DFT results

- BaReO3 (Pm-3m): HSE06 calculated Eg^dir 2.83 eV, crystal density 9.41 g/cm³
- Li₂SrPb (Fm-3m, No. 225): r2SCAN crystal density 5.39 g/cm³, cohesive energy Ec 2.45 eV/atom, DOS at EF 0.04 per eV per atom
- hexagonal YAlO3 (P63/mmc): GW (G₀W₀@PBE) calculated direct gap Eg,dir 5.953 eV
- KNa₄Cl₅ (P6₃/mmc, No. 194): r²SCAN+rVV10 ΔEf -2.2 eV/atom
- Li₂Mn₃F₁₂ (P312, No. 149): r²SCAN+U crystal density 3.70 g/cm³, ΔE vs. competing phases 25 meV/atom
- PbBr₂, two-dimensional (2D) nanosheet: LDA ionization potential (IP) 7.2 eV
- MoSTe (P-3m1, No. 164), two-dimensional (2D) nanosheet, 1 layer thick: PBE+D3(BJ) energy of cleavage 0.6 J/m^2
- berndtite (SnS₂) (P-3m1, No. 164), +0.75% isotropic strain within the (0001) plane: PBE+D3(BJ) average volume per atom 23 A^3/atom
- yavapaiite-type BaGe(PO₄)₂ (C2/m, No. 12): r2SCAN crystal density 4.24 g/cm³, ΔE vs. competing phases -39 meV/atom, cohesive energy Ec 5.51 eV/atom
- CdSnF₆ (R-3, No. 148): PBE static dielectric constant 6
- LiAlO2 (I-42d): TASK calculated Eg 7.6 eV
- In₂S₃ (P-3m1, No. 164): r2SCAN VB1–VB2 splitting at the VBM 0.48 eV, minimum energy separation to the next conduction band for states near the CBM 0.74 eV, smallest separation ΔE_min to the next band for near-edge hole states 0.00 eV, ⟨mh*⟩ parallel to the layers (r²SCAN) 2.41 mₑ
- TcMn₂P₂ (P4₂/nmc, No. 137): r2SCAN calculated Eg 0.0 eV
- Mo (Im-3m), +1.6% biaxial strain in the (001) plane, other dimensions held: PBEsol phonon contribution to the basal-plane electrical resistivity at 300 K 6.093 micro-ohm cm, phonon-limited electrical resistivity ρc at 300 K 6.000 micro-ohm cm, e-ph coupling constant 0.451, electron mean free path (EMFP) at 300 K 11.68 nm; vs measured: unstrained Mo (Im-3m): resistivity = 5 μΩ cm, electron–phonon coupling constant = 0.41 (by McMillan's formula, inverted McMillan formula from Tc and the Debye temperature); unstrained Mo (bcc, Im-3m): resistivity = 5.2 μΩ cm (273 K)
- MgZn₂Te₃ (I-4m2, No. 119): PBEsol crystal density 5.010 g/cm³, mean distance to the closest neighbouring atom 2.663 angstrom, lattice constant a 4.368 angstrom, lattice parameter c 18.68 angstrom, average of the 4 shortest interatomic distances from the Zn site 2.642 angstrom
- Ba₂InSbSe₅ (Cmc2₁, No. 36): HSE06 calculated Eg^dir 2.03 eV